Reported measurements

UOs2Si2 (ThCr2Si2 type, I4/mmm, 10 atoms per cell) by measurement -> unit cell volume 164.4 Å³
NiIn (δ, B2, Pm-3m, Z = 1, phase stable above 760 C) by measurement -> unit cell volume 29.5 Å³
CeMnSi (P4/nmm, Z = 2, powder X-ray diffraction) by measurement -> unit cell volume 124.6 Å³
Cs2MgH12S2O14 (P21/c, 62 atoms per cell, 293 K, diffraction) by measurement -> unit cell volume 729.6 Å³
Mo (bcc, Im-3m, 2 atoms per cell, 298 K) by measurement -> unit cell volume 29.79 Å³
CoH4C2O6 (C2/c, 52 atoms per cell, 298 K, diffraction) by measurement -> unit cell volume 496.9 Å³
Cr2Ge2Te6 (trigonal, R-3, hexagonal axes, 30 atoms per cell, 293 K) by measurement -> unit cell volume 830.1 Å³
MnFeH4O2F5 (Imma, Z = 4, diffraction) by measurement -> unit cell volume 530.7 Å³
AgIO4 (scheelite type, I41/a, Z = 4) by measurement -> unit cell volume 348.9 Å³
NiI2 (rhombohedral R-3m layered, R-3m, hexagonal axes, Z = 3, 300 K, hexagonal setting, neutron diffraction) by measurement -> unit cell volume 263.9 Å³
SrCu2GeSe4 (Ama2, Z = 4, single crystal, single-crystal X-ray diffraction) by measurement -> unit cell volume 758.8 Å³
NaReO4 (tetragonal, I41/a, 24 atoms per cell) by measurement -> unit cell volume 339.6 Å³
Bi6Br7 (Pnnm, Z = 8, diffraction) by measurement -> unit cell volume 3405 Å³
C2H3O (P-1, 24 atoms per cell, 296 K, diffraction) by measurement -> unit cell volume 211.8 Å³
Au2Bi (maldonite, Fd-3m, Z = 8) by measurement -> unit cell volume 504 Å³
Co2Ti (α cF24, Fd-3m, 24 atoms per cell) by measurement -> unit cell volume 300.8 Å³
Ni12P5 (tI34, I4/m, 34 atoms per cell) by measurement -> unit cell volume 379 Å³
AlAgS2 (I-42d, 16 atoms per cell, diffraction) by measurement -> unit cell volume 332.8 Å³
Sc2Te3O9 (P21/c, Z = 4, 298 K, diffraction) by measurement -> unit cell volume 838.4 Å³
UFe4P12 (filled skutterudite, Im-3, Z = 2) by measurement -> unit cell volume 469.6 Å³
SnSb2Te4 (trigonal, R-3m, hexagonal axes, Z = 3) by measurement -> unit cell volume 665 Å³
Ca2Al2SiO7 (gehlenite, melilite type, P-421m, Z = 2) by measurement -> unit cell volume 299.7 Å³
Mn3Rh (Pm-3m, Z = 1, powder XRD at ambient conditions) by measurement -> unit cell volume 55.52 Å³
CaIrO3 (Cmcm, 20 atoms per cell, 2 K, diffraction) by measurement -> unit cell volume 225.8 Å³